In the gas phase, silicon (Si) has a first electron affinity of 1.39 eV as a free atom.

For oxygen (O), the first electron affinity is 1.46 eV.

In the gas phase, yttrium (Y) has a first electron affinity of 0.31 eV as a free atom.

Potassium (K)'s first electron affinity is 0.50 eV.